DFT results

When BaRuO3 (3C cubic perovskite, Pm-3m) is measured, the saturation moment per atom is 0.16 μB.
Q: What does DFT-r2SCAN give for 6H-barium ruthenium trioxide?
A: The magnetization is 0.35 T and the spin polarization of the density of states at the Fermi level is -100 %.